Computed values

compound & space group & case & method & result & measured \\
\hline
ScNi2B2 & I4/mmm & - & DFT (r2SCAN) & B–B nearest-neighbor distance 1.81 Å; shortest Ni–B bond length 2.12 Å; shortest Sc–B bond length 2.59 Å & - \\
CuBe2GaTe4 & I-42m & at 600 K & r2SCAN+rVV10 & lattice component of thermal conductivity (κl) 9.3 W m⁻¹ K⁻¹; monoisotopic lattice thermal conductivity 9.5 W m⁻¹ K⁻¹; phonon thermal conductivity for a grain size of 100 nm 5.0 W m⁻¹ K⁻¹; phonon thermal diffusivity Dph 5.7 mm²/s; CV 1.64 MJ/(m³ K); heat-capacity-weighted anharmonic phonon linewidth as a percentage of frequency 2.0 & - \\
I-42d CuInSe2 (110) with a Fm-3m CaSe (100) overlayer, lattice match 2 & - & - & r2SCAN+rVV10 & ideal work of separation (W_sep) 0.546 J/m²; shortest distance across the interface 2.47 Å; interfacial dipole -1.40 eV & - \\
ordered InAs0.2Sb0.8 & I-4 & - & SevenNet-0+D3(BJ) (machine-learned potential) & atomic volume 33.6 Å³/atom & - \\
CoBTe3 & P2_1 & - & r2SCAN+rVV10 & maximum on-site magnetic moment 0.94 μ_B; saturation magnetisation μ_0M_s 0.00 T; Fermi-level spin polarization magnitude 0.00 % & - \\
Ba2InAlO5 & P63/mmc & (0001) surface, ending in Al over 3 O, from the bulk band edges & DFT (r2SCAN) & surface ionization energy 4.71 eV & - \\
β′-As2Te3 & P21/m & - & r2SCAN+rVV10 & modulus of rigidity (G) 20.2 GPa; Young's modulus (Y) 47.9 GPa; Poisson's coefficient ν 0.19; density ρ 6.18 g/cm3; bulk modulus 19.8 GPa; universal elastic anisotropy index 2.6 & As2Te3 (C2/m): bulk modulus = 24 GPa (powder, high-pressure X-ray diffraction); As2Te3 (monoclinic, C2/m): density = 6.25 g/cm³ \\
Zr2Si3C5 & I-4m2 & on the lattice of Ti2Si3C5 & r2SCAN+rVV10 & electronic density of states near the Fermi level (within about 0.2 eV) 0.089 states/eV per atom & - \\